At the MS2 level, α-thorium dicarbide shows a cell parameter a of 6.719 Å, a b lattice parameter of 4.221 Å, a c of 6.662 Å and an angle between the a and c axes of 103.55 deg. Measurements on it find a = 6.691, b = 4.231, c = 6.744 Å (monoclinic C2/c, powder, on the paper's own axes).

According to r2SCAN, Al₂In₃P₂Sb₃ in R3m, rhombohedral (uniaxial [1-100] strain of +3%) has a cell parameter a of 4.407 Å, a c of 53.33 Å, a mass density of 4.680 g/cm^3, an average nearest-neighbor distance of 2.611 Å, a shortest In nearest-neighbour distance of 2.562 Å and a longest In bond length in the first coordination shell of 2.807 Å.

At the r2SCAN level, the niobium iridium silicide Nb₂IrSi₂ in P4/mbm, tetragonal shows a cell parameter a of 6.106 Å, a c of 4.051 Å, a mass density of 9.546 g/cm^3, an average nearest-neighbor distance of 2.474 Å and a minimum interatomic distance of 2.334 Å.

At the r2SCAN level, the Ti-Au-In compound TiAuIn₂ in P4/mmm, tetragonal shows a cell parameter a of 4.323 Å, a c of 4.094 Å, a mass density of 10.29 g/cm^3, an average nearest-neighbor distance of 2.977 Å and a mean nearest-neighbour (NN) distance of indium for a coordination number of 12 of 3.004 Å.

At the r2SCAN level, BLiMgN₂ in I-4m2, tetragonal shows a cell parameter a of 3.757 Å, a c of 8.871 Å, a mass density of 1.859 g/cm^3 and an average nearest-neighbor distance of 1.632 Å. Measurements on BLiMgN2 (tetragonal) find a density of 1.81 g/cm³ (X-ray density).

At the r2SCAN level, gray tin (elemental tin) shows a cell parameter a of 6.567 Å. When it is measured, a = 6.49 Å (grey, 293 K).

At the HSE06 level, SnSe in I4/m (at 2 GPa) shows a cell parameter a of 11.29 Å, a c of 3.854 Å, a mass density of 5.348 g/cm^3, an average nearest-neighbor distance of 2.685 Å, a shortest Sn nearest-neighbour distance of 2.685 Å and a longest Sn bond length in the first coordination shell of 3.119 Å. Experimentally, SnSe (orthorhombic distorted rock salt, Pnma) at ambient pressure has a density of 6.18 g/cm³ (300 K).

According to B3LYP, hcp zinc metal has a cell parameter a of 2.643 Å and a c of 5.584 Å. In the lab, Zn (P63/mmc) shows a = 2.66, c = 4.96 Å (hcp).

According to r2SCAN, the indium aluminum phosphide InAl₂P₃ in Imm2, orthorhombic (under 4 GPa pressure) has a cell parameter a of 3.906 Å, a b lattice parameter of 11.72 Å, a c of 5.530 Å, a mass density of 3.433 g/cm^3, an average nearest-neighbor distance of 2.358 Å and a shortest Al nearest-neighbour distance of 2.327 Å.

At the PBEsol level, the Rh-Co compound RhCo₃ in P-6m2, hexagonal (uniaxial [0001] strain of -0.5%) shows a cell parameter a of 2.556 Å, a c of 8.032 Å, a mass density of 10.22 g/cm^3, an average nearest-neighbor distance of 2.455 Å, a shortest Rh nearest-neighbour distance of 2.556 Å and a longest Rh bond length in the first coordination shell of 2.563 Å.

According to r2SCAN, the Ta-Nb compound Ta₅Nb₄ in Fmmm, orthorhombic has a cell parameter a of 4.669 Å, a b lattice parameter of 9.919 Å, a c of 14.02 Å, a mass density of 13.05 g/cm^3, an average nearest-neighbor distance of 2.844 Å and a shortest Ta nearest-neighbour distance of 2.844 Å.

According to r2SCAN, the calcium lanthanum palladium arsenide CaLaPd₂As₂ in P-3m1, trigonal (ε_biax = -1.5% in the (0001) plane) has a cell parameter a of 4.248 Å, a c of 8.256 Å, a mass density of 6.971 g/cm^3, an average nearest-neighbor distance of 2.695 Å, a shortest Ca nearest-neighbour distance of 3.157 Å and a longest Ca bond length in the first coordination shell of 3.214 Å.